Values from experiment

composition & method & volume of the conventional unit cell [Å³] \\
\hline
NiAl2O4 (spinel, Fd-3m, Z = 8, in two-phase Ni/Al oxide calcined at 1173 K, powder XRD) & experiment & 521.9 \\
C14H9ON2 (P-1, 52 atoms per cell, diffraction) & experiment & 575.8 \\
CeB2Rh3 (P6/mmm, 6 atoms per cell, diffraction) & experiment & 80.04 \\
RhF3 (R-3c, hexagonal axes, 24 atoms per cell, diffraction) & experiment & 279.4 \\
Na2TiGeO5 (P4/nmm, Z = 2, diffraction) & experiment & 247.4 \\
La2Zr2O7 (pyrochlore, Fd-3m, Z = 8) & experiment & 1261 \\
BaCu2S2 (Pnma, 20 atoms per cell, diffraction) & experiment & 393.5 \\
BaNaBO3 (C2/m, 24 atoms per cell, 296 K, diffraction) & experiment & 324.4 \\